Computed values

r²SCAN run on monoclinic N3 Nb2 S3 Sc4 (No. 15) finished: plasma energy ħω_p = 2.37 eV, Fermi velocity vF (rms) = 3.05 ×10⁵ m/s, ρλ = 28.8 ×10⁻¹⁶ Ω m², min. plasma freq. = 1.52 eV, ħω_p (max) = 2.85 eV, resistivity–mean free path product along the best axis = 20.2 ×10⁻¹⁶ Ω m²
r²SCAN run on In3Ga4Sb3As4 (R3m), at 6 GPa finished: (V − V0)/V0 = -8.400 %
r²SCAN+rVV10 with HSE06 band edges run on orthorhombic Ba4 S3 Se1 (No. 65), Se_i finished: unpaired electron count at charge +2 = 0.00, unpaired electron count at charge +1 = 1, unpaired electron count at charge 0 = 0.00, unpaired electron count at charge -2 = 0.00
PET-OMat-S (machine-learned potential) run on orthorhombic Ba2 Bi2 Mg1 (No. 36), -0.8% axial strain in the [010] direction finished: energy difference ΔE with respect to the unstrained lattice = 0.242 meV per atom, tension-positive uniaxial stress = -0.234 GPa
r²SCAN run on tetragonal Cr1 N1 (No. 109) finished: K0 = 230 GPa; vs experiment: Cr1 N1 (Pnma): bulk modulus = 262 GPa (powder, 295 K, synchrotron XRD in a diamond-anvil cell)
r²SCAN run on LaZnAsO (R-3m) (remark: without LO-TO splitting) finished: highest Γ-point phonon frequency = 408 cm-1
r²SCAN run on tetragonal In1 Ru2 Y3 (No. 123) finished: average volume per atom = 22 Å³ per atom
r²SCAN+SOC run on orthorhombic Fe3 Pd3 Rh2 (No. 47) finished: spin magnetization μ₀M = 1.35 T
r²SCAN+U run on triclinic Mn1 O4 Ta1 (No. 2) finished: average volume per atom = 11 Å³ per atom
r²SCAN run on orthorhombic Ge1 O8 Ti3 (No. 21) finished: stiffness matrix element C44 = 56.4 GPa, stiffness matrix element C55 = 112 GPa, stiffness matrix element C66 = 57.4 GPa
HSE06+SOC run on Bi2MgTe4 (R-3m) finished: thermoelectric power of the undoped crystal at 300 K = -268 uV/K, thermoelectric power of the undoped crystal at 600 K = -130 uV/K, thermoelectric power of the undoped crystal at 900 K = -76 uV/K
HSE06 run on Rb2PtP2 (Cmcm) finished: calculated min. direct gap = 1.54 eV, bandgap calculated with spin–orbit coupling (SOC) = 1.41 eV, calculated Eg^dir (with SOC) = 1.53 eV
PBEsol run on triclinic As4 Mg1 O8 (No. 2) (remark: doubtful: it relaxed to a cell whose proportions differ from the given one's by over 8%) finished: electron band mass = 1.09 mₑ
r²SCAN run on YPdCuGe2 (I-4m2) finished: principal component of the electric field gradient at the yttrium site = 0.76 ×10²¹ V/m², electric field gradient asymmetry η at the yttrium nucleus = 0.00, principal component of the electric field gradient at the palladium site = -0.21 ×10²¹ V/m², electric field gradient asymmetry η at the palladium nucleus = 0.00, Pd quadrupolar coupling magnitude = 3.37 MHz, highest zero-field quadrupole resonance frequency of the Pd nuclei = 1.01 MHz
r²SCAN run on monoclinic Co6 Ti1 Zr5 (No. 12) finished: principal component of the electric field gradient at the titanium site = 1.11 ×10²¹ V/m², electric field gradient asymmetry η at the titanium nucleus = 0.90, Ti quadrupolar coupling magnitude = 6.65 MHz, highest zero-field quadrupole resonance frequency of the Ti nuclei = 1.30 MHz
r²SCAN run on orthorhombic Cu1 Ir1 S4 Sn1 (No. 74) finished: G-modulus = 50.5 GPa, Young's modulus (Y) = 129 GPa, Poisson's ratio = 0.28, volumetric mass density = 6.34 g/cm³, bulk modulus B = 95.4 GPa, elastic anisotropy (universal index) = 0.15